According to r2SCAN, AuSc5Se4 [#87] has a real relative permittivity (n² − k²) at 633 nm of -2.3 and an imaginary dielectric function ε2(633 nm) of 10. According to r2SCAN, Sr2Pd5Au12 [#166] has a L* of 78, an a* of 1, a yellowness (b*) of 3 and a colour coordinate C* (CIELAB) of 3. At the r2SCAN + spin-orbit coupling level, VCr3As4 [P2/m] shows a spin-only magnetisation of 0.05 T. According to r2SCAN, Na2CdPb [#63] has a density of states within about 0.2 eV of the Fermi energy of 0.238 states/eV per atom. At the r2SCAN+U level, NiCoGeO4 [#74] (300 K) shows a wavenumber below which vibrational modes carry 50% of the heat current of 80 cm-1 and a wavenumber below which vibrational modes carry 90% of the heat current of 177 cm-1. According to r2SCAN, La4CO2S [#10] has a spectral width of the hyperbolic regime of 0.00 eV and a mean imaginary dielectric constant ε₂ due to interband transitions at wavelengths of 800 to 2500 nm of 5.5. At the HSE06 level, Li2Mg2MnFe(PO4)4 [P1] shows a theoretical smallest direct gap of 3.37 eV. At the HSE06 level, VO2(M2) [C2/m] shows a theoretical band gap of 1.87 eV. In the lab, it shows a band gap of 0.6 eV (give or take 0.1, in a phase that strain holds, at an unstated temperature, by infrared spectroscopy and ellipsometry, on a twinned crystal). At the r2SCAN+rVV10 level, the (111) face of CsCl-type ThTe (terminated by a half layer of Te, with Th beneath) shows a shift of the outer Te atoms toward the vacuum, relative to the slab midplane of -0.02 angstrom. According to r2SCAN, FeNi6Al [#123] has an enthalpy of formation of -0.28 eV atom⁻¹. According to r2SCAN, Sc2Ti2Sb2N [#139] has an incompressibility of 102 GPa. According to r2SCAN, Sr3CaAg [#8] has a DOS at the Fermi level of 0.91 per eV per atom. According to HSE06+BSE, KCaBr3 [Cmcm] (-2.25% biaxial strain in the (001) plane) has a binding energy E_bind of the lowest momentum-direct exciton of 0.794 eV, an energy of the lowest optically active exciton of 4.921 eV and a refractive index at 589 nm including excitonic effects of 1.920. According to PBEsol, Hf5Cr [Cmmm] (on the lattice of Ti5Cr) (remark: without LO-TO splitting) has a top zone-centre optical mode of 262 cm-1. At the r2SCAN+rVV10 level, the RuAl (110)/fluorite-structured ThO2 (111) interface (remark: this method failed a lab check: a work of adhesion's change between two substrates) shows a work of separation W_sep of 1.38 J m⁻², an adhesion work (no more than twice the surface energy of the metal) of 1.38 J m⁻² and an equilibrium contact angle of 119 °. At the r2SCAN level, Ti4Mn3Ir [#47] shows an electron occupation of the 3d subshell per titanium atom of 2.9, a centre of gravity of the occupied Ti 3d states with respect to the Fermi energy of -1.98 eV, an electron occupation of the 3d subshell per manganese atom of 6.0, a centre of gravity of the occupied Mn 3d states with respect to the Fermi energy of -1.67 eV, an electron occupation of the 5d subshell per iridium atom of 7.9 and a centre of gravity of the occupied Ir 5d states with respect to the Fermi energy of -3.80 eV. At the r2SCAN with HSE06 band edges level, the Se_P defect in BaP8 [#2] (Wyckoff position 2i (0.1, 0.38, 0.67), at the chemical potential limit that most favours the defect) shows a defect formation energy E^f for a mid-gap Fermi level of 1.52 eV. At the r2SCAN level, NbIr [P4/mmm] shows a modulus of elasticity in shear of 110 GPa and a Young's modulus E of 291 GPa. In experiments on it, the Young's modulus is 268 GPa (L1_0). According to PBEsol, Pd5In7 [#107] (remark: without LO-TO splitting) has a top zone-centre optical mode of 208 cm-1. At the r2SCAN + spin-orbit coupling level, p-type transport in SrNb6O16 [#38] shows a S at carrier concentration 1e+18 cm⁻³ and T = 900 K of 773 μV K⁻¹, a S at carrier concentration 1e+19 cm⁻³ and T = 900 K of 575 μV K⁻¹, a S at carrier concentration 1e+20 cm⁻³ and T = 900 K of 377 μV K⁻¹ and a S at carrier concentration 1e+21 cm⁻³ and T = 900 K of 188 μV K⁻¹. At the HSE06 + spin-orbit coupling level, p-type transport in stannite Cu2CdSiTe4 [#121] shows a S at carrier concentration 1e+18 cm⁻³ and T = 300 K of 435 μV K⁻¹, a S at carrier concentration 1e+19 cm⁻³ and T = 300 K of 241 μV K⁻¹, a S at carrier concentration 1e+20 cm⁻³ and T = 300 K of 89 μV K⁻¹ and a S at carrier concentration 1e+21 cm⁻³ and T = 300 K of 30 μV K⁻¹. At the r2SCAN+D3(BJ)-ATM level, Mg2CdHgZnS5 [Cm] shows an average electron effective mass of 0.22 m_e. According to MACE-MPA-0 (machine-learned potential), RhPdZnAl [#99] has a lowest optical phonon frequency at Γ (imaginary shown as negative) of 107.7 cm-1. At the r2SCAN level, the TiSe/GaAs (100) interface shows an interface energy of 1.00 J m⁻². At the HSE06 + spin-orbit coupling level, electron carriers in ZrSnTe [#129] shows a maximum power factor divided by relaxation time at room temperature of 36 ×10¹⁰ W/(m K² s). According to r2SCAN+rVV10, GeP [#160] has an absorptive part of the interband relative permittivity at 0.5 eV of 0.00, an absorptive part of the interband relative permittivity at 0.75 eV of 0.01, an absorptive part of the interband relative permittivity at 1 eV of 0.00, an absorptive part of the interband relative permittivity at 1.25 eV of 0.01, an absorptive part of the interband relative permittivity at 1.5 eV of 0.14 and an absorptive part of the interband relative permittivity at 2 eV of 0.63. At the r2SCAN level, KRb3Ag4Se4 [#107] ([001], [110] shear strain component = +1.8%) shows a lowest optical phonon frequency at Γ (imaginary shown as negative) of 29.84 cm-1. At the r2SCAN + spin-orbit coupling level, electrons in CuZn2AlTe4 [I-42m] shows a peak τ-scaled power factor σS²/τ at room temperature under the constraint abs(S) ≥ 100 μV K⁻¹ of 5.0 ×10¹⁰ W/(m K² s) and a peak τ-scaled power factor σS²/τ at 600 K under the constraint abs(S) ≥ 100 μV K⁻¹ of 55 ×10¹⁰ W/(m K² s). According to r2SCAN, FrBa2Zn2F9 [#160] has an effective mass of conduction electrons within the a–b plane of 0.46 m_e and an effective electron mass in the c direction of 0.50 m_e. According to r2SCAN+U shifted to the HSE06 gap, Ba3YFe2O9 [#156] has a theoretical absorption threshold measured from the band-gap energy of 0.05 eV, an energy at which direct absorption first reaches 10 per micrometre of 1.38 eV, an α at 589 nm (direct transitions only) of 0.0053 per μm and an ideal PCE at 0.5 μm absorber thickness (direct transitions only) of 24.2 %. According to r2SCAN, Na2SrZn2O4 [#12] has an energy above the convex hull of 47 meV atom⁻¹, a cohesive energy per atom of 3.88 eV atom⁻¹ and a density of 4.18 g/cc. At the r2SCAN level, Fe hopping between interstitial positions in rocksalt MgO (doubly positive, unpaired electrons: 4) shows a migration barrier in all three dimensions of 0.26 eV.